Simulation summary

crystal & symmetry & case & functional & remark & result & expt. \\
\hline
D03 LaMg₃ (100) grown on cubic CaO (100) & - & - & r2SCAN+rVV10 & - & minimum interfacial distance 2.13 angstrom; interfacial dipole shift 2.75 eV & - \\
C₆H₈CdN₁₀O₄(111̄) slab & C2/c, No. 15 & top layer H (out of NH), then H (out of CH), N (out of ON), Cd, O (out of ON), C (out of CH), CO, N (out of NH) and NH₂, from the bulk band edges & r2SCAN+rVV10 & - & E_vac − E_VBM 6.61 eV & - \\
Ba₂ScO₃F & I4mm, No. 107 & O vacancy, at (0, 0.5, 0.14) on the 4b Wyckoff position & r2SCAN with HSE06 band edges & further charges may be stable & ε(2+/+) − Ev 2.83 eV; Ec − ε(2+/+) 2.21 eV; ε(+/0) − Ev 3.90 eV; Ec − ε(+/0) 1.14 eV & - \\
BaIr₂O₆ & P3̄1m, No. 162 & - & HSE06 & - & size of the largest magnetic moment inside any iridium atomic sphere 0.72 μ_B & - \\
Sm-type terbium & - & - & r²SCAN & - & average volume per atom 32.5 Å³ per atom & Tb (P63/mmc): volume = 31.97 Å³/atom (diffraction) \\
Rh2IrInB & P4/mmm & - & r²SCAN & - & EFG asymmetry parameter η at the B site 0.00; B quadrupolar coupling constant CQ (absolute value) 0.379 MHz; highest NQR transition frequency for B 0.189 MHz & - \\
RbHgScF₆ & P312, No. 149 & uniaxial strain ∥ [112̄0]: -2.4% & HSE06+BSE & - & lowest direct exciton binding energy 2.224 eV; energy of the first bright exciton 3.190 eV; refractive index at 589 nm including excitonic effects 1.579 & - \\
β-silver gallium oxide & - & - & HSE06 & - & average volume per atom 13.8 Å³ per atom & volume = 13.59 Å³/atom (293 K, diffraction) \\
Mn₂(OH)₂BrCl & P3m1, No. 156 & - & HSE06 & - & calculated direct band gap 3.93 eV & - \\
GeOSe & P2₁/c, No. 14 & - & r2SCAN+rVV10 and r2SCAN & - & Fröhlich coupling constant α for electrons 0.820; conduction-band polaron binding energy 40 meV; m*_pol (electron) 0.38 mₑ; hole Fröhlich coupling constant 2.15; hole polaron binding energy 106 meV; average ħω_LO 47 meV & - \\
Sr₈Bi₄OF₂(103) slab & I4/mmm, No. 139 & top layer a half layer of SrO, then Sr & r2SCAN+rVV10 & - & surface energy γ 0.79 J m-2 & - \\
SrZn(CO3)2 & R-3 & electrons & HSE06 + SOC & - & S (600 K, doping 1e+18 cm⁻³) -581 μV K⁻¹; S (600 K, doping 1e+19 cm⁻³) -384 μV K⁻¹; S (600 K, doping 1e+20 cm⁻³) -195 μV K⁻¹; S (600 K, doping 1e+21 cm⁻³) -61 μV K⁻¹ & - \\
Ag₂As₃ & C2/m, No. 12 & - & r2SCAN + SOC & The undoped crystal's own electrons and holes change the coefficient by 10 μV/K or more up to 10¹⁹ per cm³ at 600 K and up to 10²⁰ at 900 K, and the second set's often at heavier doping and lower temperature too. Those values, of which some even have their sign reversed, hang on the gap, and on giving electrons and holes the same relaxation time. r2SCAN usually makes a gap too narrow. HSE06 gives these bands a gap of 0.75 eV & intrinsic carrier conc. (T = 300 K) 1.1e+16 cm⁻³; intrinsic carrier conc. (T = 600 K) 1.9e+18 cm⁻³; intrinsic carrier conc. (T = 900 K) 1.3e+19 cm⁻³ & - \\
NbVAl & Imma & - & r2SCAN + SOC & - & magnetocrystalline anisotropy coefficient 0.055 MJ/m³; magneto-crystalline anisotropy energy E_MCA 0.016 meV per magnetic atom & - \\
MgBeSi2As4 & I-4 & - & r²SCAN & - & density ρ 3.82 g/cm^3; energy relative to competing phases 47 meV/atom; cohesive energy per atom 3.60 eV/atom & - \\
FeCo & Imma, No. 74 & - & r²SCAN & - & Fe–Co nearest-neighbor distance 2.44 angstrom & - \\
In2SiGeO7 & C2/m & random alloy & r²SCAN & - & mean nearest-neighbour Si–O distance 1.63 angstrom; mean nearest-neighbour Ge–O distance 1.74 angstrom & - \\
La₄PdIn & C2/c, No. 15 & - & r²SCAN & - & CIE L* 84; CIE 1976 a* coordinate -2; b* 5; CIELAB chroma 6 & - \\
BaIn & Cmcm, No. 63 & - & r²SCAN & - & Tc (μ* = 0.10) 0.00 K; Tc (μ* = 0.16) 0.00 K & - \\
InNbCl₆ & C2/m, No. 12 & - & r2SCAN+rVV10 shifted to the HSE06 gap & - & calculated blueshift of the absorption onset from the bandgap 0.00 eV; direct absorption onset at α = 10 μm⁻¹ 2.70 eV; α_dir(589 nm) 0.00 per μm; maximum theoretical PV efficiency for a 0.5-micrometer-thick absorber (direct absorption only) 13.5 % & - \\
CsCl-type cesium bromide & - & neutral Br vacancy, charge state 0, unpaired electrons: 1 & CCSD(T) embedded in RPA+ & this method missed its lab check & formation energy with respect to 1/2 Br₂ in the gas phase 4.77 eV & - \\
Cs₃AsO₃S & P2₁/m, No. 11 & - & r2SCAN+rVV10 & - & S quadrupolar coupling constant CQ (absolute value) 29.8 MHz; highest NQR transition frequency for S 14.9 MHz & - \\
InF & P4/nmm & - & r2SCAN+rVV10 & - & main component Vzz of the EFG tensor at In -5.89 ×10²¹ V/m²; EFG asymmetry parameter η at the In site 0.00; In quadrupolar coupling constant CQ (absolute value) 110 MHz; highest NQR transition frequency for In 18.3 MHz; main component Vzz of the EFG tensor at F 0.75 ×10²¹ V/m²; EFG asymmetry parameter η at the F site 0.00 & - \\
pyroxene-type BiGaO₃ & - & Zn dopant on a Bi site, 1 out of 8 & PBEsol & - & substitutional energy 1.49 eV & - \\
double perovskite Sr₂NdTaO₆ & - & electrons & r2SCAN + SOC & - & S (300 K, doping 1e+18 cm⁻³) -467 μV K⁻¹; S (300 K, doping 1e+19 cm⁻³) -273 μV K⁻¹; S (300 K, doping 1e+20 cm⁻³) -121 μV K⁻¹; S (300 K, doping 1e+21 cm⁻³) -82 μV K⁻¹ & - \\
K₂Cu₃InF₁₂ & C2/m, No. 12 & - & r²SCAN & - & partial DOS of Cu 3d states at EF per eV and Cu atom 0.23; partial DOS of In 5s states at EF per eV and In atom 0.001; partial DOS of In 5p states at EF per eV and In atom 0.00; partial DOS of F 2p states at EF per eV and F atom 0.026 & - \\
Zr3Fe2Si3 & Cmcm & - & r²SCAN & - & density ρ 6.10 g/cm^3; energy relative to competing phases 27 meV/atom; cohesive energy per atom 5.80 eV/atom; DOS(EF) 0.41 per eV per atom & - \\
Sr₄Se₃S & R3̄m, No. 166 & Sr vacancy, Wyckoff position 6c at (0, 0, 0.13) & r2SCAN+rVV10 with HSE06 band edges & - & ε(-/2-) − Ev 0.91 eV; Ec − ε(-/2-) 2.18 eV & - \\
C₁₃H₁₄Cl₂CoN₂ & P2₁/m, No. 11 & - & r2SCAN+rVV10 & - & average volume of nitrogen atoms by Bader partitioning 13.2 Å3; average volume of hydrogen atoms by Bader partitioning 6.6 Å3; average volume of cobalt atoms by Bader partitioning 12.2 Å3; average volume of carbon atoms by Bader partitioning 9.9 Å3; average volume of chlorine atoms by Bader partitioning 33.4 Å3 & - \\
NaGeAsO₅ & C2/c, No. 15 & - & r²SCAN & - & Ge–O nearest-neighbor distance 1.75 angstrom; As–O nearest-neighbor distance 1.81 angstrom; Na–O nearest-neighbor distance 2.26 angstrom & - \\
InSnSbSe & R3m, No. 160 & electrons & r2SCAN + SOC & The undoped crystal's own electrons and holes change the coefficient by 10 μV/K or more up to 10²⁰ per cm³ at 300 K, up to 10²⁰ at 600 K and up to 10²⁰ at 900 K, and the second set's often at heavier doping and lower temperature too. Those values, of which some even have their sign reversed, hang on the overlap, and on giving electrons and holes the same relaxation time. r2SCAN can close a real gap. HSE06 gives these bands no gap & S (600 K, doping 1e+18 cm⁻³) 26 μV K⁻¹; S (600 K, doping 1e+19 cm⁻³) 23 μV K⁻¹; S (600 K, doping 1e+20 cm⁻³) -13 μV K⁻¹ & - \\
copper antimony diselenide (CuSbSe₂) & R3m, No. 160 & - & r2SCAN+rVV10 & - & calculated E_gap with SO coupling 0.00 eV & CuSbSe2 (Pnma): optical gap = 1.04 eV (taken as an indirect gap, at an unstated temperature, by diffuse reflectance, on a powder) \\